PBEsol predicts that V3Pd2Pt (P4/mmm) (remark: doubtful) has a C33 of 378.2 GPa. r2SCAN predicts that Sr2BiSbO6 (P21/c) has a shear modulus G of 61 GPa and an elastic modulus (E) of 159 GPa. r2SCAN predicts that BaZrGe2O7 (C2, no. 5) has a B0 of 110 GPa. r2SCAN predicts that NiPt8Cu2 (C2/m, no. 12) has a N(EF) including spin-orbit coupling of 0.96 per eV per atom and an atomization energy per atom with SOC of 4.96 eV per atom. HSE06 gives InMn4NiSe8 (F-43m, no. 216) (remark: doubtful) a net magnetization of 1.07 μB per atom. optB86b-vdW predicts that HoPO4 (I41/amd) has a B0 of 154 GPa. Experimentally, it has a bulk modulus of 152 GPa (zircon, single crystal, 300 K, high-pressure single-crystal XRD). r2SCAN gives barium indate (Ima2, no. 46) an average phonon frequency of the Ba atoms of 107 cm^-1, an average phonon frequency of the In atoms of 168 cm^-1 and an average phonon frequency of the O atoms of 348 cm^-1. r2SCAN predicts that YIrGa5 (P4/mmm) has an E_f of -0.60 eV per atom. r²SCAN+rVV10 predicts that Ti3Te (Pm-3n, no. 223) has a density of 6.51 g/cm³, an atomization energy per atom of 4.69 eV per atom and a DOS at the Fermi level of 1.193 per eV per atom. r²SCAN+rVV10 predicts that Nd3MnBi5 (P63/mcm) has a ħω_p of 3.31 eV, a Fermi-surface rms average of vF of 5.78 ×10⁵ m/s, a product of electrical resistivity ρ and carrier mean free path λ of 30.9 ×10⁻¹⁶ Ω m², a lowest plasma frequency ωp of 2.22 eV, a largest intraband plasma frequency of 4.80 eV and a resistivity × MFP along the best axis of 17.0 ×10⁻¹⁶ Ω m². r²SCAN+U predicts that SrPaMo2O8 (I-4, no. 82) has an avg. Bader vol. (Sr) of 14.7 Å3, an avg. Bader vol. (Pa) of 15.2 Å3, an avg. Bader vol. (Mo) of 11.4 Å3 and an avg. Bader vol. (O) of 13.2 Å3. r2SCAN gives Ca3Au4Sn2 (C2/m, no. 12) a ħω_p of 4.07 eV, a Fermi-surface rms average of vF of 6.27 ×10⁵ m/s, a product of electrical resistivity ρ and carrier mean free path λ of 19.8 ×10⁻¹⁶ Ω m², a lowest plasma frequency ωp of 2.84 eV, a largest intraband plasma frequency of 5.17 eV and a resistivity × MFP along the best axis of 12.0 ×10⁻¹⁶ Ω m². HSE06 gives Sr2SnVO6 (P21/c, no. 14) a calculated direct band gap of 2.80 eV and a bandgap calculated with spin–orbit coupling (SOC) of 2.77 eV. r²SCAN + spin-orbit coupling predicts that SrAgPaS4 (Imma, no. 74) has a r2SCAN band gap with spin-orbit coupling of 0.74 eV. r2SCAN predicts that Y2NS (P63/mmc) has a volume per atom of 17.9 Å3/atom. r2SCAN gives YPtSb (Pnma) a volume per atom of 21.9 Å3/atom. In experiments on YPtSb (F-43m), the volume is 23.05 Å³/atom (diffraction). PBEsol+DMFT gives a thin (100)-oriented layer of V2MnPd8 (around 13 Å in thickness, indices relative to the ordered structure's axes, outermost Pd exchanged for Ag) a largest local d moment surviving at long times in the paramagnet of 3.980 μ_B and a max. instantaneous d moment of 4.064 μ_B. r²SCAN+rVV10 with HSE06 band edges predicts that H_i in TlLuTe2 (R-3m, no. 166) (growth conditions most conducive to defect formation) has a defect formation energy of the +1 charge state for EF at the valence band edge of 2.26 eV, a defect formation energy of the 0 charge state for EF at the valence band edge of 1.61 eV and a defect formation energy of the -1 charge state for EF at the valence band edge of 1.62 eV. r2SCAN gives Co3Te2Se2 (C2/m, no. 12) a principal EFG component Vzz at the Te site of -8.03 ×10²¹ V/m², an electric field gradient asymmetry η at the tellurium nucleus of 0.62, a principal EFG component Vzz at the Se site of 9.34 ×10²¹ V/m² and an electric field gradient asymmetry η at the selenium nucleus of 0.04. r2SCAN predicts that SnP2 (Pa-3, no. 205) has a ħω_p of 3.07 eV, a Fermi-surface rms average of vF of 6.30 ×10⁵ m/s and a product of electrical resistivity ρ and carrier mean free path λ of 34.8 ×10⁻¹⁶ Ω m². r2SCAN predicts that Y3Mn2Co7 (R-3m, no. 166) has a principal EFG component Vzz at the Mn site of -4.72 ×10²¹ V/m², an electric field gradient asymmetry η at the manganese nucleus of 0.00, a Mn quadrupolar coupling constant CQ (absolute value) of 37.7 MHz and a highest ν_NQR(Mn) of 11.3 MHz. r²SCAN+U predicts that K3NpBr6 (P21/c, no. 14) has an E_hull of 22 meV atom⁻¹ and a density of 3.71 g/cm³. HSE06 predicts that interstitial fluorine (F_i) diffusion in alumina (R-3c, no. 167) (corundum, singly positive) (remark: At the highest saddle the closed shell isn't the lowest electronic state) has a migration energy in the (0 0 1) plane of 2.71 eV. r²SCAN+U predicts that olivine manganese(III) phosphate has a dω_max/dP of 5.1 cm-1/GPa, a Grüneisen parameter of the highest-frequency mode of 0.21, a γ_min for phonon modes with ω ≥ 50 cm-1 of -1.66 and an elastic bulk modulus of 49 GPa. r2SCAN predicts that Ag5(SeO4)F2 (Amm2, no. 38) has a daylight transmission at 10 nm thickness of 92 %, a bandwidth of hyperbolic dispersion of 0.48 eV and a mean imaginary part of the interband dielectric function from 800 to 2500 nm of 1.7. r²SCAN+rVV10 gives the GaTe monolayer/Al(110) interface an unrelaxed work of separation W_sep of 0.431 J/m², an interlayer distance of 2.844 angstrom and a contact work function of 4.124 eV. r²SCAN+rVV10 gives R-3m Bi2Te3(0001) with a R-3c PrAlO3(01-12) overlayer a shortest interatomic distance across the interface of 2.04 angstrom. r²SCAN+U predicts that BiCrBO5 (C2/c, no. 15) has a principal EFG component Vzz at the Bi site of 40.1 ×10²¹ V/m², an electric field gradient asymmetry η at the bismuth nucleus of 0.57, a Bi quadrupolar coupling constant CQ (absolute value) of 409 MHz, a highest ν_NQR(Bi) of 66.3 MHz, a principal EFG component Vzz at the Cr site of -8.98 ×10²¹ V/m² and an electric field gradient asymmetry η at the chromium nucleus of 0.52. r2SCAN gives Sc2MgC (P63/mmc, no. 194) a single-crystal elastic constant C11 of 162 GPa, a single-crystal elastic constant C12 of 48.5 GPa, a single-crystal elastic constant C13 of 17.2 GPa, a single-crystal elastic constant C33 of 129 GPa and a single-crystal elastic constant C44 of 16.6 GPa. HSE06 predicts that a random alloy of ZrGe0.25Si0.75O4 (I41/a) has a bandgap calculated with spin–orbit coupling (SOC) of 5.96 eV, a calculated direct band gap of 6.12 eV and a calculated bowing parameter b of the energy gap of 0.21 eV. r²SCAN with HSE06 band edges predicts that Nd_Zr in HfZr3O8 (I-42m, no. 121) (Wyckoff 2b, (x, y, z) = (0, 0, 0.5)) (remark: 4f levels left out) has a (−/+) level relative to the valence band maximum of 0.98 eV and a (−/+) level's depth below the conduction band minimum of 4.85 eV. r²SCAN+rVV10 predicts that Ta3WSe2S6 (Imm2, no. 44) has a net magnetization of 0.00 μB per atom.